crystal, space group, system, theory, remark, result, lab value
W2MoPt, P4/mmm, -, PBEsol+DMFT, -, γ 7.748 mJ/(mol K²), -
Mn2WSi, P4/mmm, -, r2SCAN, -, E_hull 219 meV per atom; cohesive energy (E_coh) 4.81 eV/atom; DOS at EF 0.24 per eV per atom; γ_band 2.28 mJ/(mol K²); density ρ 11.15 g/cc; DFT+SOC formation energy -0.036 eV/atom, -
Y3SnCN, P-3m1, -, r2SCAN, -, E_hull 118 meV per atom; cohesive energy (E_coh) 5.69 eV/atom; DOS at EF 0.32 per eV per atom; γ_band 4.56 mJ/(mol K²); density ρ 5.79 g/cc; DFT+SOC formation energy -1.024 eV/atom, -
TlBe2(BO3)F2, R32, -, r2SCAN, -, entropy of lattice vibrations at 50 K 31.5 J/(mol K); entropy of lattice vibrations at 100 K 68.4 J/(mol K); entropy of lattice vibrations at 200 K 127.8 J/(mol K); entropy of lattice vibrations at 298 K 177.3 J/(mol K); entropy of lattice vibrations at 600 K 294.3 J/(mol K); entropy of lattice vibrations at 1000 K 397.8 J/(mol K), -
Ni3Sn, Fm-3m, -, PBEsol+DMFT, -, γ 8.848 mJ/(mol K²), "Ni3Sn (P63/mmc): Sommerfeld coefficient = 9 mJ/(mol K²) (from the heat capacity, on a polycrystal)"
"tungsten-niobium-nickel glass (50 at.% W, 32 at.% Nb and 18 at.% Ni)", -, -, r2SCAN, a learned potential made the glass; some cells are partly ordered, vibrational entropy (300 K) 4.31 k_B per atom; phonon zero-point energy 28.4 meV per atom, -
Ta2PtPd, Amm2, on the lattice of Zr2PtPd, PBEsol+DMFT, -, γ 12.664 mJ/(mol K²), -
γ-B, -, -, r2SCAN, -, equilibrium volume at 300 K 7.08 Å^3/atom; density at 300 K 2.53 g/cc; bulk modulus K0 in the static approximation 225 GPa; bulk modulus B at 0 K 216 GPa; bulk modulus B at 300 K 215 GPa; Cp(300 K) 11.5 J/(mol K), "density = 2.52 g/cm³ (γ (orthorhombic)), bulk modulus = 227 GPa (gamma-B, orthorhombic, single crystal, single-crystal XRD under pressure); B (R-3m): volume = 7.32 Å³/atom (diffraction); B (β-rhombohedral, R-3m): heat capacity = 2.65 cal/(mol K) (298 K)"
"nickel-titanium-zirconium glass (54 at.% Ni, 27 at.% Ti and 19 at.% Zr)", -, -, r2SCAN, a learned potential made the glass, vibrational entropy (300 K) 3.91 k_B per atom; phonon zero-point energy 32.6 meV per atom, -
Al2AsSb, Pmm2, -, PET-OMAD-S (machine-learned potential), -, wavenumber of the lowest-lying optical phonon at the Brillouin zone centre (negative if imaginary) 49.53 cm⁻¹; mean linear thermal expansivity at 300 K 4.118 ×10⁻⁶ K⁻¹; Grüneisen coefficient at a temperature of 300 K 0.490; molar heat capacity at constant pressure and 300 K 90.20 J/(mol K); S(298.15 K) 125.68 J/(mol K), -
TiNi7, P-6m2, -, r2SCAN, -, E_hull 87 meV per atom; cohesive energy (E_coh) 4.80 eV/atom; DOS at EF 1.48 per eV per atom; γ_band 27.84 mJ/(mol K²); density ρ 8.68 g/cc, -
ZrNb2C2, R-3m, -, "a learned potential, harmonic, at constant volume, without any electrons' part, on a structure that the potential relaxed and DFT didn't", -, "constant-volume heat capacity CV at 298 K (MLIP, harmonic approximation) 95.0 J/(mol K)", -